{"compound": "Ga2ScB3N6", "space_group": "P-62m", "method": "M06", "theoretical smallest valence-to-conduction band gap at the same k-point [eV]": 3.597}
{"compound": "P63/mmc AuSn(10-11) on P4/nmm TaMoN(001)", "method": "r²SCAN+rVV10", "separation work [J/m²]": 1.68, "shortest nearest-neighbor distance across the interface [Å]": 2.90, "Φ(AuSn) − Φ(TaMoN) [eV]": 1.62}
{"compound": "Sr2Rh4AgSb3", "space_group": "P-4m2", "method": "r2SCAN meta-GGA", "Rh 4d orbital occupancy per atom": 8.6, "normalized first moment of the occupied Rh 4d projected density of states about EF [eV]": -2.37, "Ag 4d orbital occupancy per atom": 9.8, "normalized first moment of the occupied Ag 4d projected density of states about EF [eV]": -4.83, "Sb 5s orbital occupancy per atom": 1.6, "normalized first moment of the occupied Sb 5s projected density of states about EF [eV]": -10.19}
{"compound": "Ca2AgTaO6", "space_group": "P21/m", "system": "electrons", "method": "HSE06 + spin-orbit coupling", "max. power factor/τ (Seebeck magnitude ≥ 100 μV/K, T = 300 K) [×10¹⁰ W/(m K² s)]": 7.4}
{"compound": "P4/mbm V3B2(100) on P21/c LaTaO4(100), fit 2", "method": "r²SCAN+rVV10", "shortest nearest-neighbor distance across the interface [Å]": 1.92, "dipole potential step across the interface [eV]": 1.07}
{"compound": "AlAs(100) with an AlGaAs2(001) [zincblende (100)] overlayer, lattice match 2", "method": "r²SCAN+rVV10 with HSE06 band edges", "remark": "not checked against measurements", "Ev(AlGaAs2) - Ev(AlAs) [eV]": 0.31, "Ec(AlGaAs2) - Ec(AlAs) [eV]": 0.08}
{"compound": "CaLa2Rh4Sn3", "space_group": "P-4m2", "method": "r2SCAN meta-GGA", "imaginary part of the interband dielectric function at 3 eV": 11, "imaginary part of the interband dielectric function at 5 eV": 5.6}
{"compound": "MoC(10-10)/LaScO3(001)", "method": "r²SCAN+rVV10", "remark": "this method failed a lab check: work of separation", "separation work [J/m²]": 1.73}
{"compound": "Cs5As2Cl2", "space_group": "Cmce", "method": "r²SCAN+rVV10 shifted to the HSE06 gap", "theoretical blueshift of the absorption onset from the bandgap [eV]": 0.48, "direct absorption onset at α = 10 μm⁻¹ [eV]": 1.30, "589 nm absorption coefficient due to k-conserving transitions [per μm]": 0.082, "photovoltaic efficiency limit of a 0.5 μm film from direct optical transitions [%]": 9.7}
{"compound": "Cs2SeF2Cl4", "space_group": "I4/mmm", "system": "ε_[110] = +1.5%, uniaxial", "method": "SG4", "theoretical band gap [eV]": 2.66}
{"compound": "La5Sn2N2", "space_group": "P4/mmm", "method": "r²SCAN+rVV10", "abs. cross section per particle volume (small sphere in water, 400–700 nm) [μm²/μm³]": 13, "abs. cross section per particle volume (small sphere in water, 700–1350 nm) [μm²/μm³]": 5.0}
{"compound": "beta-TeO2", "space_group": "Pbca", "system": "(010) face, O termination above Te, O and O", "method": "r²SCAN+rVV10", "O surface-atom displacement along the outward normal, referenced to the slab center [Å]": -0.05}
{"compound": "Zr9TiIn2", "space_group": "P4/mmm", "method": "r2SCAN meta-GGA", "calculated density [g cm⁻³]": 6.84, "decomposition energy ΔEd (compound minus competing phases) [meV atom⁻¹]": 31, "atomisation energy per atom [eV atom⁻¹]": 5.23, "density of states at the Fermi energy [per eV per atom]": 0.89}
{"compound": "SnPt2SSe5", "space_group": "P3m1", "method": "optB88-vdW", "remark": "doubtful: the gap is so narrow that the bands may be crossed or inverted", "theoretical smallest valence-to-conduction band gap at the same k-point [eV]": 0.716}
{"compound": "CuSnIrS4", "space_group": "Imma", "system": "electrons in the conduction band", "method": "HSE06 + spin-orbit coupling", "S (300 K, doping 1e+18 cm⁻³) [μV K⁻¹]": -391, "S (300 K, doping 1e+19 cm⁻³) [μV K⁻¹]": -202, "S (300 K, doping 1e+20 cm⁻³) [μV K⁻¹]": -70}
{"compound": "Cr2SiO4", "space_group": "Fddd", "method": "spin-polarised G₀W₀@HSE06 (with PBEsol+U's spin-orbit coupling added)", "exchange splitting of the conduction band minimum from G0W0 on top of HSE06 including spin-orbit coupling [eV]": 0.00, "Eg (HSE06+G0W0+SOC) [eV]": 4.79, "HSE06+G0W0+SOC energy of the lowest empty d level relative to the conduction band minimum [eV]": 0.58}
{"compound": "Ga3B4As7", "space_group": "R3m", "method": "PET-OMat-S (machine-learned potential)", "lowest zone-centre optic mode frequency (negative when imaginary) [cm-1]": 40.35, "average κL at 300 K [W/m-K]": 22.82, "300 K lattice thermal conductivity (LTC) transverse to the c axis [W/m-K]": 28.25, "phonon thermal conductivity along the c-axis at 300 K [W/m-K]": 11.95, "average κL at 300 K (isotopically pure) [W/m-K]": 23.41}
{"compound": "CuSeO4", "space_group": "P21/m", "system": "at 300 K", "method": "r2SCAN meta-GGA", "median phonon group velocity (heat-carrying modes, minimum-κ direction) [km s⁻¹]": 1.8, "τ_median of heat carriers along the axis of smallest κ [ps]": 5.1}
{"compound": "Hf2Se3", "space_group": "Cc", "method": "r²SCAN+rVV10", "theoretical band gap [eV]": 0.00}
{"compound": "PdPtNi4B2", "space_group": "Amm2", "method": "optB88-vdW", "density of states N(E) averaged over approximately EF ± 0.2 eV [states/eV per atom]": 0.634}
{"compound": "Pt2SnSb3", "space_group": "Pm", "method": "r2SCAN meta-GGA", "imaginary part of the interband dielectric function at 0.5 eV": 39, "imaginary part of the interband dielectric function at 0.75 eV": 17, "imaginary part of the interband dielectric function at 1 eV": 16, "imaginary part of the interband dielectric function at 1.25 eV": 17, "imaginary part of the interband dielectric function at 1.5 eV": 18, "imaginary part of the interband dielectric function at 2 eV": 23}
{"compound": "WP4O12", "space_group": "C2/c", "method": "r²SCAN+U", "absolute local spin moment on W including SOC [μB]": 0.94}
{"compound": "Zn3Ga", "space_group": "P21/m", "method": "r2SCAN meta-GGA", "imaginary part of the interband dielectric function at 3 eV": 15, "imaginary part of the interband dielectric function at 5 eV": 2.1}
{"compound": "BaSr2TiO5", "space_group": "Immm", "system": "at 300 K", "method": "r2SCAN meta-GGA", "cubic anharmonicity of the forces at classical thermal amplitudes as a percentage of the harmonic term": 13, "100 × τ_4ph⁻¹/τ_total⁻¹ for heat-carrying modes": 11, "percent of lattice heat conduction due to interband phonon tunneling": 10}
{"compound": "InP", "space_group": "P42/mnm", "method": "r²SCAN+rVV10", "remark": "without LO-TO splitting", "maximum zone-center phonon frequency (no LO-TO splitting) [cm-1]": 352, "measured": "InP (zinc blende (B3), F-43m): highest zone-centre phonon = 306.9 cm⁻¹ (confocal micro-Raman)"}
{"compound": "MnTa2Se6", "space_group": "C2/m", "method": "HSE06 hybrid DFT", "theoretical band gap [eV]": 0.00}
{"compound": "a-W0.56Co0.39Si0.05", "method": "r2SCAN meta-GGA", "remark": "a learned potential made the glass; some cells are partly ordered", "isochoric specific heat capacity from harmonic phonons at 500 K [kJ/(kg K)]": 0.191, "isochoric specific heat capacity from harmonic phonons at 600 K [kJ/(kg K)]": 0.192}
{"compound": "Sc6UO12", "space_group": "R-3", "method": "r2SCAN meta-GGA", "energy separation between the two highest valence bands [eV]": 0.00}
{"compound": "V3Sb(100)/YSb(100)", "method": "r²SCAN+rVV10", "separation work [J/m²]": 1.62, "shortest nearest-neighbor distance across the interface [Å]": 2.54, "Φ(V3Sb) − Φ(YSb) [eV]": -0.620}
{"compound": "NdMnO4", "space_group": "I41/amd", "method": "r²SCAN+U", "remark": "4f moments left out", "largest site-resolved magnetic moment [μB]": 1.53, "spontaneous magnetization [T]": 0.00, "energy change from FM to the most stable non-FM ordering [meV per magnetic atom]": -5}
{"compound": "MgHg5Se6", "space_group": "R32", "method": "r2SCAN meta-GGA", "volume [Å³/atom]": 29.0}
{"compound": "TiWAl10", "space_group": "P312", "system": "under biaxial strain of +1.5% in the (0001) plane", "method": "rVV10", "remark": "doubtful", "magnetic moment [Bohr magnetons per atom]": 0.00}